Calculated properties

1. Ge1 Li2 O5 Si1 (Cm): r2SCAN magnetic moment 0.00 μ_B/atom
2. Cr1 F6 Ti1 (I4/mmm): r²SCAN+U mass per unit volume 2.86 g/cm³, energy relative to the most stable decomposition products 77 meV atom⁻¹
3. Al1 Li2 Rh1 (F-43m): rSCAN theoretical energy band gap 0.00 eV
4. antifluorite Na2Te, (001)-plane biaxial strain: -0.8%: WC volume per atom 31.8 Å³/atom; vs lab value: unstrained Na2Te (Fm-3m): volume = 32.60 Å³/atom (diffraction)
5. 1T-HfS2 (P-3m1): a relaxation time of 10 fs in r²SCAN with spin-orbit coupling n-type PF_max (600 K, τ = 10 fs) 76.2 μW/(cm K²), p-type PF_max (600 K, τ = 10 fs) 27.8 μW/(cm K²)
6. Fe6 Ga1 Ge1 (Fm-3m): r2SCAN ΔE_f -0.10 eV per atom
7. Ge1 In2 Li2 Se6 (Cc): r²SCAN+rVV10 hole effective mass in the heaviest direction 1.87 mₑ, vertical energy spacing from the valence band edge to the next band below 0.04 eV, smallest splitting between the lowest and next conduction bands near the conduction band minimum 0.49 eV, minimum VB1–VB2 splitting over states near the VBM 0.00 eV, energy of the lowest opposite-spin conduction state above the conduction band minimum 0.00 eV, abs(E_v↑ − E_v↓) 0.00 eV
8. Rb2PdH4 (P42/mnm): PBE mass per unit volume 3.05 g/cm³, energy relative to the most stable decomposition products -51 meV atom⁻¹, E_coh 2.33 eV per atom
9. C2 Ca1 (Immm): PBE magnetic moment 0.00 μ_B/atom
10. Be (P63/mmc): r2SCAN ρ_ph(300 K) along c 3.902 uOhm cm, electron-phonon coupling constant λ 0.168; vs lab value: resistivity = 3.57 μΩ cm (along c, 298 K), electron–phonon coupling constant = 0.23 (by McMillan's formula, from measured Tc with mu* = 0.13)
11. D019 MoIr3: r2SCAN volume per atom 14.4 Å³/atom; vs lab value: volume = 14.29 Å³/atom (diffraction)
12. AlB2-type ScB2 (P6/mmm), -1.6% biaxial strain in the (10-10) plane: r2SCAN ρ(300 K) 7.9 uOhm cm; vs lab value: unstrained ScB2 (P6/mmm): resistivity = 55 μΩ cm (293 K, approximate, read from a figure)
13. ordered YCd0.5Hg0.5 (P4/mmm): LDA mean density of states in a window of roughly ±0.4 eV centred on E_F 0.968 states/eV per atom, E_mix (ref. YCd and YHg, both Pm-3m) 1.309 meV atom⁻¹
14. Ag2 Be3 Te4 (P-4m2): HSE06 theoretical energy band gap 1.76 eV
15. NaAsTe2 (Cc): G0W0 with spin-orbit coupling theoretical energy band gap 1.06 eV
16. F6 Na3 Y1 (R3): LDA mass per unit volume 3.34 g/cm³
17. Be1 H3 Na1 (P21): HSE06 theoretical energy band gap 6.06 eV
18. Al1 Ba1 Nb1 O6 Pb1 (F-43m): HSE06 theoretical E_g (direct) 4.48 eV, theoretical band gap including spin-orbit coupling 4.04 eV
19. Br2 Ca6 I1 N3 (P-3m1): r²SCANh volume per atom 21.1 Å³/atom
20. Bi1 H2 La1 Ni1 (P63/mmc): r2SCAN maximum phonon frequency ω_max at the Gamma point (no NAC) 1453 1/cm, frequency of the lowest-lying optical mode 69 1/cm, frequency of H vibrating in phase with its periodic images 979 1/cm
21. AlB2-type TaB2 (P6/mmm): PBE mean density of states in a window of roughly ±0.2 eV centred on E_F 0.346 states/eV per atom, avg. Fermi velocity v_F 8.558 10⁵ m/s
22. Ta3NbC4 (Cmmm): PBEsol bulk elastic modulus 339 GPa
23. CaGaGeH (P3m1): WC theoretical energy band gap 0.31 eV
24. B19 MoPt, (010)-plane biaxial strain: +1.5%: PBEsol unit-cell parameter a 4.521 angstrom, unit-cell edge length b 2.698 angstrom, c lattice constant 4.986 angstrom, mass per unit volume 15.89 g/cm³, average nearest-neighbor distance 2.698 angstrom, minimum distance from Pt to its nearest neighbors 2.698 angstrom; vs lab value: MoPt (Pmma): a = 4.475, b = 2.729, c = 4.914 Å (on the paper's own axes); unstrained MoPt (phase not stated): density = 15.7 g/cm³ (approximate)